tetragonal Ca2Ir4Ga3Al (P-4m2) by r²SCAN -> G 36.2 GPa, Young modulus 99.5 GPa, lateral contraction ratio ν 0.37, D_calc 9.95 g/cm³, bulk modulus under hydrostatic loading 131 GPa, universal elastic anisotropy (AU) 0.24
ceria (CeO2) (Fm-3m), +1.5% uniaxial strain along [001] by r²SCAN (remark: without LO-TO splitting) -> highest optical phonon frequency at Γ 438 cm-1; vs measured: unstrained CeO2 (cubic fluorite, Fm-3m): highest zone-centre phonon 464 cm⁻¹ (ceramic, 300 K, Raman scattering)
CH3N3O2Se (P-1) by HSE06+D3(BJ) -> calculated minimum direct band gap 5.038 eV, hole conductivity effective mass (directional harmonic mean) 3.406 m_0
monoclinic Cu2GeSe3 (010) covered by tetragonal LaOF (100) by r2SCAN+rVV10 with HSE06 band edges -> barrier height for holes going from LaOF to Cu2GeSe3 -3.36 eV, barrier height for electrons going from Cu2GeSe3 to LaOF 2.55 eV
trigonal Mg2In2Se5 (P-3m1) by r2SCAN+rVV10 -> u_rms of Mg along c at 298 K 0.132 Å, rms thermal displacement of Mg atoms normal to the c axis at 298 K 0.132 Å, u_rms of In along c at 298 K 0.130 Å, rms thermal displacement of In atoms normal to the c axis at 298 K 0.119 Å, u_rms of Se along c at 298 K 0.120 Å, rms thermal displacement of Se atoms normal to the c axis at 298 K 0.118 Å
monoclinic Ca3Ni4Cu2 (C2/m) by r²SCAN -> electric field gradient Vzz at Cu 3.87 ×10²¹ V/m², Cu quadrupolar asymmetry parameter ηQ 0.59, Cu quadrupolar coupling constant CQ (absolute value) 20.6 MHz, maximum copper nuclear quadrupole resonance (NQR) frequency 10.9 MHz
FeOsO4 (I41md), at 300 K by r2SCAN+U -> lattice thermal conductivity 16 W/mK, kL (no isotope scattering) 17 W/mK, phonon thermal conductivity κph in grains of size 100 nm 8.9 W/mK, phonon thermal diffusivity 5.7 mm²/s, constant-volume volumetric heat capacity ρc_v 2.90 MJ/(m³ K), mode-heat-capacity-weighted average anharmonic linewidth as a percentage of frequency 1.4
tetragonal Ca2Cu3AgSb4 (P-4m2) by r²SCAN -> D_calc 6.42 g/cm³